Calculated properties

- Bi2Au2RbCs3 in Pm: PBEsol+D3(BJ) (remark: doubtful: it relaxed to a cell whose proportions differ from the given one's by over 8%) hole mass (harmonic mean over directions) 1.793 m_e
- Ir4RuCo3 in P4/mmm, Ru-99 Moessbauer spectrometry: r2SCAN isomer shift against Ru metal (Ru) -0.08 mm/s, quadrupole coupling (Ru) -0.12 mm/s, field gradient Vzz (Ru) -1.52 ×10²¹ V/m², field gradient's asymmetry (Ru) 0.00
- UPdBaO6 in P-31c: r2SCAN energy above hull 65 meV/atom, cohesive energy 5.56 eV/atom, density 6.49 g/cm³, formation energy with spin-orbit coupling -2.414 eV/atom
- LaMg2S3 in P-3m1: PBEsol elastic constant C33 141.0 GPa, elastic constant C44 54.40 GPa, Poisson's ratio (Hill average) 0.256, longitudinal speed of sound in a polycrystal 5.891 km/s, transverse speed of sound in a polycrystal 3.376 km/s, elastic Debye temperature 413.1 K
- zinc-blende ZnO, uniaxial [001] strain of +2.4%: r2SCAN (remark: without LO-TO splitting) highest zone-center phonon frequency 400 cm⁻¹ [expt.: unstrained ZnO (P63mc): highest zone-centre phonon 551.7 cm⁻¹ (single crystal, 10 K, inelastic neutron scattering)]
- AgScP2S6 in P-31c, Sc vacancy, in the growth that favours it most: r²SCAN+rVV10 with HSE06 band edges (remark: further charges may be stable) formation energy with Fermi level at valence band top (charge +1) 2.94 eV, formation energy with Fermi level at valence band top (charge -1) 2.61 eV, formation energy with Fermi level at valence band top (charge -2) 4.10 eV, formation energy with Fermi level at valence band top (charge -3) 6.19 eV
- AlZrSc in P4/nmm: r2SCAN field gradient Vzz (Sc) -1.25 ×10²¹ V/m², field gradient's asymmetry (Sc) 0.00, quadrupole coupling size (Sc) 6.67 MHz, highest NQR line (Sc) 1.43 MHz, field gradient Vzz (Zr) 0.53 ×10²¹ V/m², field gradient's asymmetry (Zr) 0.00
- SnGa3Pt4Sr2 in P-4m2: r2SCAN states at Fermi level with spin-orbit coupling 0.49 per eV per atom
- YbSrF5 in C2/c: HSE06 calculated least direct gap 6.58 eV
- Ir5CoCr2 in Amm2: r2SCAN site moments (Co) -1.94 μB
- D022 tantalum trialuminide: vdW-DF2 lattice constant a 3.895 Å, lattice constant c 8.674 Å [expt.: a = 3.842, c = 8.553 Å (diffraction)]
- CaBa4Sb3O12 in Im-3m: r2SCAN mean interband ε2 from 800 to 2500 nm 0.04